First-principles data

formula  symmetry  theory  result  measured
Rb7K5O6  Amm2  r²SCAN+rVV10 shifted to the HSE06 gap  static index of refraction (electronic only) 1.75; clamped-ion dielectric permittivity ε(∞) 3.06; real refractive index (589 nm) 1.98; Δn(λ → ∞) 0.067; optical anisotropy Δn (589 nm) 0.242; direct absorption edge (α = 1 μm⁻¹) 2.08 eV  -
Hf7ZrO16  P-1  r²SCAN shifted to the HSE06 gap  static index of refraction (electronic only) 2.07; clamped-ion dielectric permittivity ε(∞) 4.29; real refractive index (589 nm) 2.10; Δn(λ → ∞) 0.069; optical anisotropy Δn (589 nm) 0.074; Abbe no. 47  -
GaPOSe3  P1  r²SCAN shifted to the HSE06 gap  static index of refraction (electronic only) 2.33; clamped-ion dielectric permittivity ε(∞) 5.42; real refractive index (589 nm) 2.47; Δn(λ → ∞) 0.288; optical anisotropy Δn (589 nm) 0.346; Abbe no. 12  -
Sr$_2$BiRuO$_6$  C2/m  r²SCAN shifted to the HSE06 gap  static index of refraction (electronic only) 2.76; clamped-ion dielectric permittivity ε(∞) 7.62; real refractive index (589 nm) 2.73; Δn(λ → ∞) 0.109; optical anisotropy Δn (589 nm) 0.282; direct absorption edge (α = 1 μm⁻¹) 1.38 eV  -
TlIn$_2$NpI$_6$  R3  r²SCAN+rVV10 shifted to the HSE06 gap  static index of refraction (electronic only) 2.14; clamped-ion dielectric permittivity ε(∞) 4.57; real refractive index (589 nm) 2.24; Δn(λ → ∞) 0.037; optical anisotropy Δn (589 nm) 0.042; Abbe no. 15  -
Mn5(HPO4)2(PO4)2·4H2O  C2/c  r²SCAN+U shifted to the HSE06 gap  static index of refraction (electronic only) 1.64; clamped-ion dielectric permittivity ε(∞) 2.70; real refractive index (589 nm) 1.66; Δn(λ → ∞) 0.004; optical anisotropy Δn (589 nm) 0.004; Abbe no. 68  size of the birefringence 0.012 (hureaulite, at 589 nm)
TiCl$_3$  C2/m  r²SCAN+U+rVV10 shifted to the HSE06 gap  static index of refraction (electronic only) 1.93; clamped-ion dielectric permittivity ε(∞) 3.72; real refractive index (589 nm) 2.00; Δn(λ → ∞) 0.139; optical anisotropy Δn (589 nm) 0.188; direct absorption edge (α = 1 μm⁻¹) 2.71 eV  TiCl3 (P63/mcm): refractive index 1.85 (at 700 nm, optical interference during film growth)
Pa$_2$H$_4$Te$_3$  C2/m  r²SCAN shifted to the HSE06 gap  static index of refraction (electronic only) 4.03; clamped-ion dielectric permittivity ε(∞) 16.3; real refractive index (589 nm) 5.01; Δn(λ → ∞) 0.645; optical anisotropy Δn (589 nm) 1.909; direct absorption edge (α = 1 μm⁻¹) 1.27 eV  -
Fr2RbAgF6  Fm-3m  r²SCAN shifted to the HSE06 gap  static index of refraction (electronic only) 1.65; clamped-ion dielectric permittivity ε(∞) 2.73; real refractive index (589 nm) 1.70; Abbe no. 13; direct absorption edge (α = 1 μm⁻¹) 3.10 eV; calculated energy difference ΔE (absorption onset minus band gap) 0.00 eV  -
Tl$_2$AgPaTe$_4$  P2/m  r²SCAN+rVV10 shifted to the HSE06 gap  static index of refraction (electronic only) 3.47; clamped-ion dielectric permittivity ε(∞) 12.1; real refractive index (589 nm) 3.81; Δn(λ → ∞) 0.380; optical anisotropy Δn (589 nm) 0.479; direct absorption edge (α = 1 μm⁻¹) 1.11 eV  -
RbFeMo$_2$O$_8$  P-3  r²SCAN+U shifted to the HSE06 gap  static index of refraction (electronic only) 1.91; clamped-ion dielectric permittivity ε(∞) 3.65; real refractive index (589 nm) 1.97; Δn(λ → ∞) 0.017; optical anisotropy Δn (589 nm) 0.014; Abbe no. 21  RbFeMo2O8 (P-3m1): electronic permittivity 4.01 (single crystal, in the basal plane, FTIR reflectivity)
CsRb2Br3  Immm  r²SCAN+rVV10 shifted to the HSE06 gap  static index of refraction (electronic only) 1.61; clamped-ion dielectric permittivity ε(∞) 2.59; real refractive index (589 nm) 1.63; Δn(λ → ∞) 0.001; optical anisotropy Δn (589 nm) 0.002; Abbe no. 38  -
α-Zn$_3$V$_2$O$_8$  -  r²SCAN shifted to the HSE06 gap  static index of refraction (electronic only) 2.14; clamped-ion dielectric permittivity ε(∞) 4.60; real refractive index (589 nm) 2.21; Δn(λ → ∞) 0.042; optical anisotropy Δn (589 nm) 0.041; Abbe no. 23  -
BiNiO$_3$  R3  r²SCAN+U shifted to the HSE06 gap  static index of refraction (electronic only) 2.54; clamped-ion dielectric permittivity ε(∞) 6.46; real refractive index (589 nm) 3.93; Δn(λ → ∞) 0.092; optical anisotropy Δn (589 nm) 1.011; direct absorption edge (α = 1 μm⁻¹) 1.93 eV  -
NaYb$_2$OsO$_6$  Pmn2$_1$  r²SCAN shifted to the HSE06 gap  static index of refraction (electronic only) 2.15; clamped-ion dielectric permittivity ε(∞) 4.64; real refractive index (589 nm) 2.29; Δn(λ → ∞) 0.256; optical anisotropy Δn (589 nm) 0.354; direct absorption edge (α = 1 μm⁻¹) 3.25 eV  -
LaBiGeO5  Pbca, no. 61  r²SCAN shifted to the HSE06 gap with spin–orbit coupling  static index of refraction (electronic only) 2.01; clamped-ion dielectric permittivity ε(∞) 4.06; real refractive index (589 nm) 2.07; Δn(λ → ∞) 0.018; optical anisotropy Δn (589 nm) 0.019; Abbe no. 27  -
C$_{10}$H$_8$CdN$_2$O$_2$S$_2$  P2$_1$/c  r²SCAN+rVV10 shifted to the HSE06 gap  static index of refraction (electronic only) 2.01; clamped-ion dielectric permittivity ε(∞) 4.04; real refractive index (589 nm) 2.10; Δn(λ → ∞) 0.375; optical anisotropy Δn (589 nm) 0.428; Abbe no. 13  -
CICl$_2$F$_3$  Cmce  r²SCAN+rVV10 shifted to the HSE06 gap  static index of refraction (electronic only) 1.91; clamped-ion dielectric permittivity ε(∞) 3.65; real refractive index (589 nm) 1.99; Δn(λ → ∞) 0.684; optical anisotropy Δn (589 nm) 0.800; Abbe no. 16  -
Na2ScInSe4  P2/m  r²SCAN shifted to the HSE06 gap  static index of refraction (electronic only) 2.58; clamped-ion dielectric permittivity ε(∞) 6.65; real refractive index (589 nm) 2.92; Δn(λ → ∞) 0.232; optical anisotropy Δn (589 nm) 0.456; direct absorption edge (α = 1 μm⁻¹) 1.82 eV  -
C$_6$H$_{16}$Cl$_2$CuN$_8$O$_2$S$_2$  P2$_1$/c  r²SCAN+rVV10 shifted to the HSE06 gap  static index of refraction (electronic only) 1.76; clamped-ion dielectric permittivity ε(∞) 3.11; real refractive index (589 nm) 1.81; Δn(λ → ∞) 0.228; optical anisotropy Δn (589 nm) 0.251; direct absorption edge (α = 1 μm⁻¹) 2.74 eV  -
AgNiF$_3$  Pnma  r²SCAN+U shifted to the HSE06 gap  static index of refraction (electronic only) 1.66; clamped-ion dielectric permittivity ε(∞) 2.76; real refractive index (589 nm) 1.68; Δn(λ → ∞) 0.002; optical anisotropy Δn (589 nm) 0.002; Abbe no. 52  -
RbCuZnS$_2$  Cmme  r²SCAN shifted to the HSE06 gap  static index of refraction (electronic only) 2.13; clamped-ion dielectric permittivity ε(∞) 4.54; real refractive index (589 nm) 2.22; Δn(λ → ∞) 0.105; optical anisotropy Δn (589 nm) 0.140; Abbe no. 18  -
ZnFe(CO$_3$)$_2$  P-1  r²SCAN+U shifted to the HSE06 gap  static index of refraction (electronic only) 1.80; clamped-ion dielectric permittivity ε(∞) 3.24; real refractive index (589 nm) 1.83; Δn(λ → ∞) 0.228; optical anisotropy Δn (589 nm) 0.244; Abbe no. 45  -
Ta$_4$Co$_5$Sb$_5$  I-4  r²SCAN shifted to the HSE06 gap  static index of refraction (electronic only) 4.06; clamped-ion dielectric permittivity ε(∞) 16.5; real refractive index (589 nm) 5.33; Δn(λ → ∞) 0.014; optical anisotropy Δn (589 nm) 0.023; direct absorption edge (α = 1 μm⁻¹) 1.95 eV  -
CsPb$_2$NpO$_6$  R3  r²SCAN shifted to the HSE06 gap  static index of refraction (electronic only) 2.13; clamped-ion dielectric permittivity ε(∞) 4.54; real refractive index (589 nm) 2.26; Δn(λ → ∞) 0.113; optical anisotropy Δn (589 nm) 0.121; direct absorption edge (α = 1 μm⁻¹) 2.38 eV  -
double perovskite La$_2$MgZrO$_6$  -  r²SCAN shifted to the HSE06 gap  static index of refraction (electronic only) 2.03; clamped-ion dielectric permittivity ε(∞) 4.10; real refractive index (589 nm) 2.06; Δn(λ → ∞) 0.035; optical anisotropy Δn (589 nm) 0.037; Abbe no. 41  -
BaMgMoF7  P21/c  r²SCAN+U shifted to the HSE06 gap  static index of refraction (electronic only) 1.59; clamped-ion dielectric permittivity ε(∞) 2.52; real refractive index (589 nm) 1.60; Δn(λ → ∞) 0.012; optical anisotropy Δn (589 nm) 0.013; Abbe no. 62  -
ZrCl2  P-1  r²SCAN+rVV10 shifted to the HSE06 gap  static index of refraction (electronic only) 2.89; clamped-ion dielectric permittivity ε(∞) 8.36; real refractive index (589 nm) 2.83; Δn(λ → ∞) 0.553; optical anisotropy Δn (589 nm) 0.956; direct absorption edge (α = 1 μm⁻¹) 1.02 eV  -
Na3NpO4(OH)2·2H2O  P21/c  r²SCAN shifted to the HSE06 gap with spin–orbit coupling  static index of refraction (electronic only) 1.70; clamped-ion dielectric permittivity ε(∞) 2.90; real refractive index (589 nm) 1.74; Δn(λ → ∞) 0.157; optical anisotropy Δn (589 nm) 0.171; Abbe no. 28  -
Ca$_6$Sn$_2$NH  Fm-3m  r²SCAN shifted to the HSE06 gap  static index of refraction (electronic only) 3.47; clamped-ion dielectric permittivity ε(∞) 12.0; real refractive index (589 nm) 3.79; direct absorption edge (α = 1 μm⁻¹) 0.99 eV; calculated energy difference ΔE (absorption onset minus band gap) 0.00 eV; direct absorption edge (α = 10 μm⁻¹) 1.35 eV  -
Ca2Al3O5(OH)3  Cmce  r²SCAN shifted to the HSE06 gap  static index of refraction (electronic only) 1.61; clamped-ion dielectric permittivity ε(∞) 2.60; real refractive index (589 nm) 1.63; Δn(λ → ∞) 0.005; optical anisotropy Δn (589 nm) 0.005; Abbe no. 65  Ca2Al3O5(OH)3 (orthorhombic): refractive index 1.627 (at 589 nm, mean index); Ca2Al3O5(OH)3 (phase not stated): size of the birefringence 0.005 (biaxial, nZ - nX)
Ti(SeO3)2  R3  r²SCAN+rVV10 shifted to the HSE06 gap  static index of refraction (electronic only) 2.03; clamped-ion dielectric permittivity ε(∞) 4.13; real refractive index (589 nm) 2.10; Δn(λ → ∞) 0.189; optical anisotropy Δn (589 nm) 0.209; Abbe no. 21  -